DFT results

Calculations on cesium lithium aluminum chloride (Cs2LiAlCl6) in Fm-3m, no. 225 with r2SCAN, of the electrons alone, at long wavelengths yield a birefringence δ of 0.000 and a refractive index of 1.709.
With r2SCAN, of the electrons alone, at long wavelengths, we obtain for BeAl2Se4 in Fd-3m a birefringence δ of 0.000 and a refractive index of 2.601.
Calculations on thallic iodate in R-3, no. 148 with r2SCAN, of the electrons alone, at long wavelengths yield a birefringence δ of 0.197 and a refractive index of 2.083.
Calculations on RbBiCl2F2 in Cmcm, no. 63 with r2SCAN, of the electrons alone, at long wavelengths yield a birefringence δ of 0.338 and a refractive index of 1.800.
With r2SCAN, of the electrons alone, at long wavelengths, we obtain for lithium borofluoride in Cc, no. 9 a birefringence δ of 0.002 and a refractive index of 1.264.
With r2SCAN, of the electrons alone, we obtain for cesium hexabromobismuthate(III) in P2_1/c, no. 14 a birefringence δ of 0.026 and a refractive index of 1.755.
Calculations on Sr(ClO2)2 in C2/m with r2SCAN, of the electrons alone yield a birefringence δ of 0.314 and a refractive index of 1.768.
With r2SCAN, of the electrons alone, at long wavelengths, we obtain for antimony telluride iodide in Pnma, no. 62 a birefringence δ of 0.813 and a refractive index of 3.347.
With r2SCAN, of the electrons alone, we obtain for NbBO4 in I41/amd a birefringence δ of 0.016 and a refractive index of 2.335.
Calculations on AgBi2Se3Cl in P2_1/m, no. 11 with r2SCAN, of the electrons alone, at long wavelengths yield a birefringence δ of 0.791 and a refractive index of 3.638.
With r2SCAN, of the electrons alone, we obtain for calcium metaniobate in C2/m, no. 12 a birefringence δ of 0.191 and a refractive index of 1.998. As measured, CaNb2O6 (Pbcn) has a refractive index of 2.07 (along a, alpha index).
With r2SCAN, of the electrons alone, at long wavelengths, we obtain for BeP2O6 in C2/m a birefringence δ of 0.031 and a refractive index of 1.424.
With HSE06, of the electrons alone, at long wavelengths, we obtain for Li2ZrTeO6 in R3, no. 146 a birefringence δ of 0.036 and a refractive index of 1.940.
With r2SCAN, of the electrons alone, at long wavelengths, we obtain for Hg2As3I in C2/c, no. 15 a birefringence δ of 0.498 and a refractive index of 3.679.
Calculations on Ta3O7F in Amm2, no. 38 with r2SCAN, of the electrons alone, at long wavelengths yield a birefringence δ of 0.459 and a refractive index of 2.113.
Calculations on bismuth rhodium selenide (BiRhSe) in P2_13, no. 198 with r2SCAN, of the electrons alone, at long wavelengths yield a birefringence δ of 0.000 and a refractive index of 5.190.